Computed values

| crystal | space group | case | method | result | experimental value |
|---|---|---|---|---|---|
| Sr₃Cu₂O₅ | Immm | - | r2SCAN | bulk over shear modulus 1.75; longitudinal sound speed 5.97 km/s; transverse sound speed 3.40 km/s; mean sound speed 3.78 km/s; Debye temperature 468 K; minimum lattice thermal conductivity 1.2 W/(m K) | - |
| AgMn₃I₈ | C2/m | - | r2SCAN+U+rVV10 | calculated band gap 0.0 eV | - |
| Ba2MnTe3 | Pnma | - | r2SCAN+rVV10 | shear modulus 18.3 GPa; Young's modulus 46.5 GPa; Poisson ratio 0.27; density 5.43 g/cm³; hydrostatic bulk modulus 33.4 GPa; universal anisotropy index 0.24 | - |
| CrSe₂ | R3m | - | r2SCAN+rVV10 | gap slope with pressure -106 meV/GPa; calculated gap slope with log volume 3.27 eV; calculated least direct gap slope with log volume -0.25 eV; log moment slope with log volume 0.60; hydrostatic bulk modulus 30.9 GPa | - |
| CaCd2P2 | P-3m1 | holes | HSE06 with spin–orbit coupling | highest power factor over relaxation time (300 K) 10 ×10¹⁰ W/(m K² s); highest power factor over relaxation time (600 K) 29 ×10¹⁰ W/(m K² s); highest power factor over relaxation time (900 K) 52 ×10¹⁰ W/(m K² s) | - |
| Ba2CuZn3Ge4 | P-4m2 | - | r2SCAN | mean Bader charge (Ba) 1.23 e; mean Bader charge (Cu) -0.11 e; mean Bader charge (Zn) 0.07 e; mean Bader charge (Ge) -0.64 e | - |
| La8CoNi2 | Pbcm | - | r2SCAN | volume 30 Å³/atom | - |
| In₇AlAs₈ | P2₁2₁2 | - | r2SCAN+rVV10 | volume 27 Å³/atom | - |
| WRu₄Ga₃ | R3̄m | - | r2SCAN | colour CIELAB (L*) 78; colour CIELAB (a*) -1; colour CIELAB (b*) -1; colour CIELAB (C*) 2 | - |
| CdAsP(011) slab | I2₁2₁2₁ | terminated by half a plane of Cd over As, from the bulk band edges | r2SCAN | surface electron affinity 3.4 eV | - |
| C14 TiCr₂ | - | - | r2SCAN | volume 13 Å³/atom | volume 14.05 Å³/atom (diffraction) |
| CuHg2InSe4 | Cm | (100) surface, ending in 1.5 Hg (out of 2 Hg) over Se and, on the other side, ending in 0.5 Hg (out of 2 Hg) over 2 Se | r2SCAN+rVV10 | mean surface energy 0.53 J/m²; mean tensile surface stress averaged over directions 0.8 N/m | - |